DFT results

crystal  space group  case  functional  remark  result  expt.
SrAl2Te2Se2  Pnc2  -  DFT-PBEsol  without LO-TO splitting  top zone-centre optical mode 400 cm-1  -
Sm-Ir-In compound SmIrIn$_{2}$  Cmcm, no. 63  -  DFT-r2SCAN  -  reflectance dip wavelength 490 nm; dip reflectance 48 %  -
Sn$_{4}$C$_{3}$Ge  I$\bar{4}$2m, no. 121  -  vdW-DF-cx  -  volume per atom 19.3 Å³ per atom  -
yttrium molybdenum ruthenium boride Y$_{2}$MoRu$_{5}$B$_{2}$  P4/mbm, no. 127  -  DFT-r2SCAN  -  ε″ (interband, 0.5 eV) 46; ε″ (interband, 0.75 eV) 36; ε″ (interband, 1 eV) 28; ε″ (interband, 1.25 eV) 26; ε″ (interband, 1.5 eV) 28; ε″ (interband, 2 eV) 31  -
W-Cu-Al compound W$_{2}$CuAl  Pmmm, no. 47  -  r²SCAN+SOC  doubtful  average v$_{F}$ 4.389 10⁵ m/s  -
LiMgSc$_{5}$V$_{2}$N$_{8}$  P3m1, no. 156  -  r²SCAN+DMFT at 600 K with a fixed double counting, paramagnetic  -  paramagnetic DMFT band gap 0.0 eV; highest DMFT-calculated instantaneous local moment along the quantization axis 2.06 μ_B; max. long-lived local moment m$_{z}$ (DMFT, PM phase) 1.25 μ_B  -
TaC/In$_{2}$AsP (110) stack  -  -  r²SCAN with HSE06 band edges  this method failed a lab check: a barrier's change between two contacts on one III–V crystal; this method failed a lab check: a barrier's change between two nitrides or other such compounds on Si or Ge  Schottky barrier height for electrons -0.225 eV; Schottky barrier height for holes 0.975 eV  -
B2 CoZr  Pm$\bar{3}$m, no. 221  -  MS-B86bl  not the ground state  net magnetization 0.51 μB per atom  -
C6H4Cl2N2Ni  Pnma  -  r²SCAN+rVV10  -  formation enthalpy -0.15 eV/atom  -
wolframite-type GaTaO$_{4}$  P2/c, no. 13  -  DFT-r2SCAN  -  self-trapping energy of the electron polaron 0.28 eV; self-trapped electron level depth 1.32 eV  -
Y-Pd-Ga compound YPd$_{5}$Ga$_{2}$  Immm, no. 71  -  DFT-r2SCAN  -  reflectance at a wavelength of 450 nm 60 %; reflectance at a wavelength of 550 nm 60 %; reflectance at a wavelength of 633 nm 61 %; reflectance at a wavelength of 650 nm 61 %  -
scandium iridium indium oxide Sc$_{2}$IrInO$_{8}$  Cmmm, no. 65  neutral vacancy on the Sc sublattice, 24-atom supercell, referenced to the pure elements  r²SCAN+rVV10  -  defect formation energy 13.86 eV  -
6R-TaSe$_{2}$  -  pressure: 4.5 GPa  rVV10  -  volume per atom 21.1 Å³ per atom  TaSe2 (P63/mmc) at ambient pressure: volume 21.75 Å³/atom (diffraction)
magnesium gold iodide Mg$_{2}$AuI$_{5}$  C2/m, no. 12  -  DFT-r2SCAN  -  density 4.87 g/cm³; energy above the lowest-energy combination of other phases 34 meV atom⁻¹; atomisation energy per atom 2.55 eV/atom  -
Ca-Ni-Ag compound CaNi$_{4}$Ag  F$\bar{4}$3m, no. 216  -  DFT-r2SCAN  -  principal EFG component V$_{zz}$ at the Ca site 0.00 ×10²¹ V/m²; principal EFG component V$_{zz}$ at the Ni site 0.19 ×10²¹ V/m²; (V$_{xx}$ − V$_{yy}$)/V$_{zz}$ at the Ni site 0.00; absolute value of eQV_zz/h at the nickel nucleus 0.757 MHz; maximum nickel nuclear quadrupole resonance (NQR) frequency 0.378 MHz; principal EFG component V$_{zz}$ at the Ag site 0.00 ×10²¹ V/m²  -
indium chromium fluoride InCr$_{2}$F$_{6}$  C2, no. 5  -  r²SCAN+U  -  Bader volume averaged over In sites 31.0 Å³; Bader volume averaged over Cr sites 9.4 Å³; Bader volume averaged over F sites 15.8 Å³  -
Ca-Pt-Ga compound Ca$_{3}$Pt$_{4}$Ga$_{4}$  I$\bar{4}$3m, no. 217  -  DFT-r2SCAN  -  ε″ (interband, 0.5 eV) 65; ε″ (interband, 0.75 eV) 52; ε″ (interband, 1 eV) 54; ε″ (interband, 1.25 eV) 33; ε″ (interband, 1.5 eV) 18; ε″ (interband, 2 eV) 12  -
Yb-Ir-In compound Yb$_{2}$IrIn$_{8}$  P4/mmm, no. 123  -  DFT-r2SCAN  -  n(Yb 5d) per atom summed over filled states 2.2; centre of gravity of the occupied Yb 5d states with respect to the Fermi energy -3.05 eV; n(Yb 4f) per atom summed over filled states 13.7; centre of gravity of the occupied Yb 4f states with respect to the Fermi energy -0.47 eV; n(Ir 5d) per atom summed over filled states 8.2; centre of gravity of the occupied Ir 5d states with respect to the Fermi energy -2.62 eV  -
wurtzite CdSe  -  pressure: 4 GPa  DFT-PBEsol  -  elastic stiffness constant C$_{33}$ 99.08 GPa; elastic stiffness constant C$_{44}$ 10.28 GPa; polycrystalline Poisson's ratio ν (Hill average) 0.422; polycrystalline longitudinal sound velocity 3.783 km s⁻¹; speed of sound (shear waves, polycrystal) 1.389 km s⁻¹; Debye temperature (elastic) 157.6 K  CdSe (P63mc) at ambient pressure: C44 13.17 GPa (single crystal, 298 K), Poisson's ratio 0.37, longitudinal speed of sound 3.57 km/s (single crystal, low temperature, resonant Brillouin scattering), transverse speed of sound 1.622 km/s (polycrystal, 295 K, ultrasonic pulse-echo), Debye temperature 180 K; CdSe (hexagonal, P63mc) at ambient pressure: C33 83.6 GPa (single crystal, constant electric field)
magnesium scandium sulfide MgSc$_{5}$S$_{6}$  C2/m, no. 12  -  DFT-r2SCAN  -  bare conduction-electron plasma energy E$_{p}$ 3.76 eV; minimum unscreened plasma energy over polarizations 2.92 eV; position of the lowest plasmon resonance 2.60 eV; above-plasmon transparency window width 1.26 eV; plasmonic figure of merit −ε′/ε″ at 633 nm 2.1; fraction of incident sunlight absorbed by an opaque specimen 33 %  -
elpasolite-type K$_{2}$LiFeF$_{6}$  -  -  r²SCAN+rVV10  -  maximum site-projected spin moment 4.158 μ_B  -
Mo$_{5}$Se$_{8}$Te$_{2}$  Cm, no. 8  freestanding sheet, number of layers: 1  rVV10  -  cleavage energy 0.44 J/m2  -
TiMnFe4  F-43m  -  DFT-r2SCAN  -  formation enthalpy -0.12 eV/atom  -
2H-AuAlO$_{2}$  -  absolute temperature 600 K  DFT-r2SCAN  -  κ$_{ph}$ 16 W/(m·K); monoisotopic lattice thermal conductivity 16 W/(m·K); lattice thermal conductivity including grain-boundary scattering (100 nm grains) 12 W/(m·K); lattice thermal diffusivity 4.6 mm²/s; heat capacity at constant volume (C$_{v}$) 3.42 MJ/(m³ K); anharmonic linewidth/frequency (heat-capacity-weighted, %) 2.0  -
Ge$_{6}$Sb$_{3}$As  R3m, no. 160  temperature: 300  Boltzmann equation in PET-MAD, on a structure that the potential relaxed and DFT didn't  -  average phonon linewidth-to-frequency ratio at 300 K from the Boltzmann transport equation with a machine-learned interatomic potential 0.57 %; relative weight of the Wigner coherence term in κ$_{lat}$ at 300 K (BTE with an ML interatomic potential) 0.91 %; Γ$_{4ph}$/Γ$_{total}$ of heat-carrying modes (300 K, BTE, ML potential) 9.2 %; MLIP-BTE mean free path Λ$_{50}$ at 50% thermal conductivity accumulation at 300 K 79.8 nm  -
Hf2TiS6  C2/m  -  HSE06 + SOC  -  intrinsic Seebeck coefficient at 600 K 134 μV/K; intrinsic Seebeck coefficient at 900 K 129 μV/K  -
α-Y$_{2}$Si$_{2}$O$_{7}$  -  holes in the valence band  r²SCAN + SOC  The holes are so heavy that they may hop rather than move in bands, which the calculation assumes  largest ratio of power factor to scattering time at 300 K 1.9 ×10¹⁰ W/(m K² s); largest ratio of power factor to scattering time at 600 K 2.4 ×10¹⁰ W/(m K² s); largest ratio of power factor to scattering time at 900 K 3.0 ×10¹⁰ W/(m K² s)  -
yttrium scandium oxide YSc$_{3}$O$_{6}$  Ia$\bar{3}$, no. 206  (111) face, outermost layer 3 O, subsurface 6 O  DFT-r2SCAN  -  vertical relaxation of surface oxygen (negative towards the centre of the slab) -0.07 Å  -
WTeSe$_{3}$Br  P$\bar{1}$, no. 2  -  r²SCAN+rVV10  -  absolute value of eQV_zz/h at the bromine nucleus 244 MHz; maximum bromine nuclear quadrupole resonance (NQR) frequency 123 MHz  -
Cd-Rh-Zn compound CdRh$_{2}$Zn  Fm$\bar{3}$m, no. 225  -  HISS  -  polycrystalline Poisson's ratio ν (Hill average) 0.330; polycrystalline longitudinal sound velocity 4.899 km s⁻¹; speed of sound (shear waves, polycrystal) 2.468 km s⁻¹; Debye temperature (elastic) 335.7 K  -
barium scandium tantalum oxide Ba$_{7}$ScTa$_{16}$O$_{48}$  P$\bar{3}$1m, no. 162  -  r²SCANh  the magnetic order is undecided  net magnetization 0.01 μB per atom  -
calcium gallium selenide CaGa$_{2}$Se$_{4}$  Fddd, no. 70  La-for-Ca substitution, 8a site, fractional coordinates 0.12, 0.12, 0.12, growth limit where the defect forms most readily  r²SCAN with HSE06 band edges  further charges may be stable  formation energy (E$_{F}$ = E$_{g}$/2) 0.02 eV  -